r²SCAN+D3(BJ)-ATM run on B2AsN (P-4m2, No. 115) finished: volume per atom = 9.5 Å^3/atom
r2SCAN run on gadolinium oxycarbonate (Gd2O2(CO3)) (Cmcm, No. 63) finished: mean local plus induced spin moment per Gd atom = 7 Bohr magnetons
r²SCAN+rVV10 run on Sr2HfS4 (Pbam), (111) surface, ending in 2 S over Sr finished: surface formation energy = 0.63 J/m²
r2SCAN run on 3C-gallium phosphide, S_P-V_P (remark: the host may rearrange around S_P–v_P(0); S_P–v_P can rearrange into a lower defect) finished: metastable (1+/0) defect level above the top of the valence band = 0.44 eV
LDA run on HfSeTe (P3m1, No. 156), biaxial ε_∥ = +2%, (0001) plane finished: volume per atom = 26.1 Å^3/atom
r²SCAN with HSE06 band edges run on CuPt-ordered InGaP2 (R3m), In on Ga's site, in the growth that favours it most (remark: Its formation energy is below zero at every Fermi level, so either the crystal takes up this defect in bulk, or a competing phase that would limit it isn't listed) finished: charge-state 0 formation energy (E_F at the VB maximum) = -0.15 eV
r2SCAN run on Ag4Au7Ga (P-1, No. 2) finished: ⟨q_Bader⟩(Ag) = 0.23 e, ⟨q_Bader⟩(Au) = -0.23 e, ⟨q_Bader⟩(Ga) = 0.69 e
r2SCAN run on MoFeRh2 (I4/mmm, No. 139) finished: principal EFG component V_zz at the Rh site = 2.21 ×10²¹ V/m², (V_xx − V_yy)/V_zz at the Rh site = 0.00
r²SCAN+rVV10 run on K3Bi3USe8 (R-3m) finished: size of the Bi NMR quadrupolar coupling C_Q = 75.1 MHz, highest Bi NQR frequency = 12.0 MHz
r2SCAN run on ScFeC2 (P4/nmm, No. 129) finished: unscreened Drude plasma energy = 2.97 eV, minimum unscreened plasma energy over polarizations = 1.64 eV, solar absorptance of an opaque sample = 48 %, T_lum (film thickness 10 nm) = 26 %, average imaginary part of the interband relative permittivity (800–2500 nm) = 27
r²SCAN+rVV10 run on GaVSe3 (P21/m) finished: hole effective mass m_h* at 7° from the (100) normal = 1.1 mₑ, m*_h,b = 1.5 mₑ, hole effective mass m_h* at 7° from [001] = 4.8 mₑ
the Boltzmann equation for a metal (r²SCAN, scaled by Ziman's formula, with PBEsol's spin-orbit correction) run on Lu2HfN3 (P-3m1), spin-orbit: if heavy finished: electrical resistivity due to phonon scattering at 77 K in the Ziman approximation, using r2SCAN with any correction for spin-orbit interaction = 1.48 μΩ·cm
r²SCAN+rVV10 run on Li2Ta4O11 (01-12) (R-3c, No. 167) finished: surface formation energy = 1.26 J/m²
r2SCAN run on Ag2Au2Bi (C2/m, No. 12) finished: G-modulus = 13.6 GPa, modulus of elasticity in tension = 38.9 GPa, negative ratio of transverse to axial strain = 0.43, density = 13.7 g/cm3, bulk modulus under hydrostatic loading = 95.5 GPa, A_U = 1.1
r2SCAN run on La2NiGe3 (Fmmm, No. 69) finished: small-sphere absorption in water over the 400–700 nm range = 14 μm²/μm³, small-sphere absorption in water over the 700–1350 nm range = 4.7 μm²/μm³
the study of a defect (r²SCAN, against HSE06's band edges) run on CaScGaSiO6 (P21/c, No. 14), vanadium incorporated on the Sc sublattice finished: defect formation energy for a midgap Fermi level, minimized over the allowed atomic chemical potentials = 0.18 eV
HSE06 run on ThGeN (P21/m) finished: calculated E_g^SOC = 0.00 eV
HSE06 run on RbAlPH (P63mc), +3% biaxial strain in the (0001) plane, other dimensions held finished: calculated energy band gap = 2.97 eV
PET-MAD-S 1.6 (machine-learned potential) run on Ta2Pd (I4/mcm, No. 140) finished: bulk elastic modulus = 195 GPa
DD-RSH-CAM run on okayamalite (Ca2SiB2O7), Ge_B center finished: (1+/1−) defect level above the top of the valence band = 6.04 eV, (1+/1−) defect level below the bottom of the conduction band = 3.74 eV, (1−/3−) defect level above the top of the valence band = 7.62 eV, (1−/3−) defect level below the bottom of the conduction band = 2.16 eV
r2SCAN run on CaFe4Al8 (I4/mmm, No. 139) finished: maximum atomic magnetic moment μ_max = 2.13 Bohr magnetons, magnetization = 0.48 T, absolute value of the spin polarization at E_F = 35 %, energy of the lowest non-ferromagnetic order relative to the ferromagnetic state = 26 meV per magnetic atom; vs observed: ordered moment 0.714 μB (for Fe, 4 K, neutron powder diffraction)
PBEsol run on RuVCoGa (F-43m, No. 216), in the unit cell of RuFeCoGa finished: DOS within ~0.2 eV of E_F = 0.902 states/eV per atom, ⟨v_F⟩ = 1.828 10⁵ m/s, spin polarisation of the electronic states near the Fermi level = 77.35 %, highest spin magnetic moment among all atomic sites = 0.648 Bohr magnetons
r²SCAN+rVV10 run on amorphous As19Te81 (remark: a learned potential made the glass; this method failed its lab check; its conductivities tend to be low) finished: k_AF (T = 300 K) = 0.134 W m⁻¹ K⁻¹, thermal diffusivity D at T = 300 K = 0.116 mm²/s
r²SCAN shifted to the HSE06 gap run on Na2LiAlF6 (P21/c, No. 14) finished: direct absorption onset at α = 1 μm⁻¹ = 10.19 eV, calculated absorption onset energy minus bandgap = 0.26 eV, direct absorption onset at α = 10 μm⁻¹ = 10.49 eV, α_dir(589 nm) = 0.00 per μm, limiting efficiency of a 0.5-micrometre-thick solar cell based on the direct absorption spectrum = 0.0 %
r²SCAN+rVV10 run on alpha-sodium monouranate finished: density = 6.10 g/cm3, E_hull (compound itself excluded from the hull) = -28 meV atom⁻¹, cohesive energy = 5.64 eV atom⁻¹; vs observed: Na2UO4 (orthorhombic, Fmmm): density 5.51 g/cm³
PBEsol+DMFT at 600 K with a fixed double counting run on Fe2Co3 (I4/mmm, No. 139) finished: percentage of magnetic-ion-derived states at the poorer edge of the DMFT gap E_g, reported as 0 if E_g is zero or set by a wide band = 0.00 %, DMFT lasting moment m averaged over the Fe sites = 2.34 Bohr magnetons
r²SCAN+rVV10 run on LiPuH2Cl8 (P-1, No. 2) finished: electron density-of-states effective mass = 25 mₑ, N_C (300 K) = 3.1e+21 cm^-3, energy of the next same-spin conduction band above the lowest conduction band = 0.24 eV, hole effective mass m_p* = 9.1 mₑ, hole DOS mass m_dh = 10 mₑ, valence band effective density of states N_v at 300 K = 8.2e+20 cm^-3
r2SCAN run on sodium triborate (NaB3O5) (Pna21, No. 33) finished: hole effective mass along c = 8.3 mₑ, m*_h,b = 28 mₑ, hole effective mass along the a axis = 33 mₑ
r²SCAN with HSE06 band edges run on ordered BeSe0.5S0.5 (I-42d, No. 122), Li_Be center (remark: further charges may be stable) finished: zero-phonon line for electron capture in charge state 0 = 3.02 eV
r2SCAN run on YInWO6 (P42nm) finished: square of the largest thickness-shear coupling factor k = 0.6 %, largest thin-film piezoelectric coefficient e_31,f = 0.50 C/m², maximum energy harvesting figure of merit = 1.3 GPa
r2SCAN run on MgTi5Ir6 (Immm, No. 71) finished: average volume of magnesium atoms by Bader partitioning = 4.9 Å3, average volume of titanium atoms by Bader partitioning = 8.8 Å3, average volume of iridium atoms by Bader partitioning = 21.6 Å3
LDA run on NaHgF3 (11-20) (R3c, No. 161), film 11.7 angstroms in thickness finished: E_vac − E_VBM = 7.48 eV